With r2SCANh, we obtain for the gallium scandium aluminum nitride GaScAl$_{2}$N$_{4}$ (I$\bar{4}$m2) an atomic volume of 9.4 Å³/atom.

Calculations on SrSnOTe (Pbcm) with r2SCAN+rVV10 yield an electron DOS effective mass of 0.59 m_e, an effective conduction band density of states (300 K) of 1.1e+19 per cm³, an E$_{CB2}$ − E$_{CB1}$ of 0.67 eV, a hole effective mass m$_{h}$* of 2.2 m_e, a DOS effective mass m*$_{DOS}$ (holes) of 3.5 m_e and a 300 K effective density of valence-band states N$_{V}$ of 1.6e+20 per cm³.

With PET-MAD-S 1.6 (machine-learned potential), we obtain for Cs2SCl4Br2 (I4/mmm) an elastic constant C$_{44}$ of 8.35 GPa, a Hill-averaged Poisson ratio of 0.243, a polycrystalline longitudinal sound velocity of 2.429 km s⁻¹, an isotropic aggregate V$_{S}$ of 1.415 km s⁻¹ and a Θ$_{D}$ (elastic) of 147.5 K.

Calculations on FeCo3Pt3 (Cm) with EAM (force field) yield a lowest q = 0 optical phonon frequency ν$_{opt}$ (minus sign if imaginary) of 64.96 1/cm.

With r2SCAN+rVV10, we obtain for C$_{4}$H$_{9}$NaO$_{7}$ (P$\bar{1}$) an electron effective mass m* of 4.00 m_e.

Calculations on the barium zinc silicide BaZn$_{4}$Si$_{3}$ (P4/mmm) with HSE06 yield an electronic DOS in a window of about ±0.2 eV centered on the Fermi energy of 0.176 states/eV per atom.

Calculations on MgHgSeS (R3m) with r2SCAN+rVV10 yield a m$_{e}$* in the ab plane of 0.098 m_e and an electron effective mass along c of 0.16 m_e.

With r2SCAN, we obtain for La2PdPtAu (P21/m) an avg. Im ε$_{inter}$ for λ from 800 to 2500 nm of 34.

With r2SCAN, we obtain for Na2Ba6Cr2Ru2O17 (P63/mmc) a stiffness matrix element C$_{11}$ of 132 GPa, a stiffness matrix element C$_{12}$ of 53.6 GPa, a stiffness matrix element C$_{13}$ of 46.2 GPa, a stiffness matrix element C$_{33}$ of 166 GPa and a stiffness matrix element C$_{44}$ of 35.1 GPa.

Calculations on Ba2MgGa4Ge3 (P-4m2) with r2SCAN yield a product of resistivity and electron mean free path along the least favourable axis of 134 ×10⁻¹⁶ Ω m².

With MVS, we obtain for intermetallic W$_{4}$IrRhAl$_{6}$ (P$\bar{3}$m1) an electronic DOS in a window of about ±0.4 eV centered on the Fermi energy of 0.360 states/eV per atom.

Calculations on C8H8BrNO2 (P21) (at 1 GPa) with r2SCAN+D3(BJ) (remark: without LO-TO splitting) yield a highest Γ-point phonon frequency of 3620 1/cm.

With HSE06, we obtain for the potassium thallium vanadium selenide KTl$_{2}$VSe$_{4}$ (I$\bar{4}$2m) a computed electronic band gap of 2.17 eV.

Calculations on intermetallic TiNbNi$_{2}$ (P4/mmm) with r2SCAN yield a small-sphere absorption in water over the 400–700 nm range of 13 μm²/μm³ and a small-sphere absorption in water over the 700–1350 nm range of 4.5 μm²/μm³.

With r2SCAN, we obtain for Li2Cd3(SeO3)4 (P-1) a Se–O nearest-neighbor distance of 1.66 angstrom, a Li–O nearest-neighbor distance of 1.94 angstrom and a Cd–O nearest-neighbor distance of 2.22 angstrom.

With r2SCAN, we obtain for KYP$_{4}$O$_{12}$ (P2$_{1}$) an energy above the ground-state hull of 0.0 meV atom⁻¹, a cohesive energy (E$_{coh}$) of 5.58 eV per atom and a density of 3.12 g/cm³.

With r2SCAN, we obtain for the copper scandium oxide CuSc$_{2}$O (R3m) (-1.5% isotropic strain within the (0001) plane) an electronic DOS in a window of about ±0.2 eV centered on the Fermi energy of 0.684 states/eV per atom, an average v$_{F}$ of 2.329 10⁵ m/s, a strain energy of 4.431 meV atom⁻¹ and an average in-plane stress (tensile positive) of -3.362 GPa.

With r2SCAN, we obtain for the europium tungsten oxide Eu$_{2}$W$_{3}$O$_{12}$ (C2/c) an atomic volume of 14.0 Å³/atom. Measurements on Eu2W3O12 (C2/c) find a volume of 13.89 Å³/atom (diffraction).

Calculations on hexagonal K2SiF6 (P63mc) with r2SCAN yield a stiffness matrix element C$_{11}$ of 54.8 GPa, a stiffness matrix element C$_{12}$ of 21.3 GPa, a stiffness matrix element C$_{13}$ of 18.3 GPa, a stiffness matrix element C$_{33}$ of 48.5 GPa and a stiffness matrix element C$_{44}$ of 14.7 GPa.

With r2SCAN+U, we obtain for Fr2Ti2O5 (C2/m) a highest phonon frequency ω$_{max}$ of 901 1/cm, a highest zone-center longitudinal optical phonon frequency of 901 1/cm, a phonon band center of 310 1/cm, a Debye temperature from the mean lattice vibrational frequency of 594 K, a widest phononic band gap of 34 1/cm and a ZPE of 57.6 meV atom⁻¹.

Calculations on interstitial Li (Li$_{i}$) in lithium platinum hydride Li$_{2}$PtH$_{6}$ (Fm$\bar{3}$m) (atomic chemical potentials pinned by the products of host decomposition) with r2SCAN with HSE06 band edges yield a ΔE$_{f}$(q = +1) with the Fermi energy at the VBM of -2.55 eV and a ΔE$_{f}$(q = 0) with the Fermi energy at the VBM of 1.31 eV.

With r2SCAN, we obtain for (H$_{3}$O)Cl·H$_{2}$O (P2$_{1}$/c) a r2SCAN band gap without spin-orbit coupling of 5.90 eV.

Calculations on RuO(SO4) (C2/c) with r2SCAN yield a phonon free energy at 50 K of 93 meV atom⁻¹, a phonon free energy at 100 K of 92 meV atom⁻¹, a phonon free energy at 200 K of 85 meV atom⁻¹, a phonon free energy at 298 K of 72 meV atom⁻¹, a phonon free energy at 600 K of 1 meV atom⁻¹ and a phonon free energy at 1000 K of -145 meV atom⁻¹.

With optB88-vdW, we obtain for FeSbSe (P2$_{1}$/c) a computed direct gap E$_{g}$^dir of 0.58 eV.

With r2SCAN+D3(BJ), we obtain for C$_{10}$H$_{16}$N$_{2}$Se$_{2}$ (P$\bar{1}$) (under 1 GPa) a harmonic mean of the directional hole effective masses of 2.006 m_e.

Calculations on the yttrium silver telluride YAgTe$_{2}$ (P$\bar{3}$m1) with PBEsol yield a compression modulus of 58 GPa.

With DD-RSH-CAM, we obtain for a Si atom occupying a B lattice site (Si$_{B}$) in Zn$_{4}$B$_{6}$O$_{13}$ (I$\bar{4}$3m) a (+/-) transition level above the valence band of 6.88 eV and a (+/-) transition level below the conduction band of 0.71 eV.

With r2SCAN, we obtain for ordered Ga$_{0.75}$Al$_{0.25}$N (Cm) a powder SHG coefficient of 1.48 pm/V, a d$_{max}$ for E(2ω) ∥ E(ω) of 1.99 pm/V and a Miller's delta of 0.022 pm/V.

With r2SCAN+rVV10, we obtain for LaCO (C2/m) a density of 5.41 g/cm³, a formation energy with respect to competing phases of 49 meV atom⁻¹ and a cohesive energy (E$_{coh}$) of 7.08 eV per atom.

Calculations on Al2S2ICl (Cm) with r2SCAN+rVV10 yield an electron DOS effective mass of 2.1 m_e, an effective conduction band density of states (300 K) of 7.7e+19 per cm³, an E$_{CB2}$ − E$_{CB1}$ of 0.69 eV, a hole effective mass m$_{h}$* of 0.76 m_e, a DOS effective mass m*$_{DOS}$ (holes) of 3.7 m_e and a 300 K effective density of valence-band states N$_{V}$ of 1.8e+20 per cm³.

With r2SCAN+D3(BJ), we obtain for SeO$_{3}$ (P$\bar{4}$2$_{1}$c) (under 4 GPa) a lattice parameter a of 9.291 angstrom, a c of 4.702 angstrom, a density of 4.156 g/cm³, a mean distance to the closest neighbouring atom of 1.637 angstrom, a shortest Se–neighbor distance in the first coordination shell of 1.586 angstrom and a d$_{max}$ from Se to its first coordination shell of 1.592 angstrom. In experiments on SeO3 (P-421c) at ambient pressure, a = 9.636, c = 5.28 Å (diffraction). In experiments on SeO3 (tetragonal, P-421c) at ambient pressure, the density is 3.44 g/cm³ (298 K).

With r2SCAN, we obtain for intermetallic Ba$_{6}$Sr$_{2}$RhPt (Fm$\bar{3}$m) a zz component of the Ba electric-field-gradient tensor in its principal axis system of -8.63 ×10²¹ V/m², an asymmetry parameter of the electric field gradient at Ba of 0.00, a magnitude of the Ba quadrupole coupling constant of 49.2 MHz, a highest zero-field quadrupole resonance frequency of the Ba nuclei of 24.6 MHz, a zz component of the Sr electric-field-gradient tensor in its principal axis system of 0.00 ×10²¹ V/m² and a zz component of the Rh electric-field-gradient tensor in its principal axis system of 0.00 ×10²¹ V/m².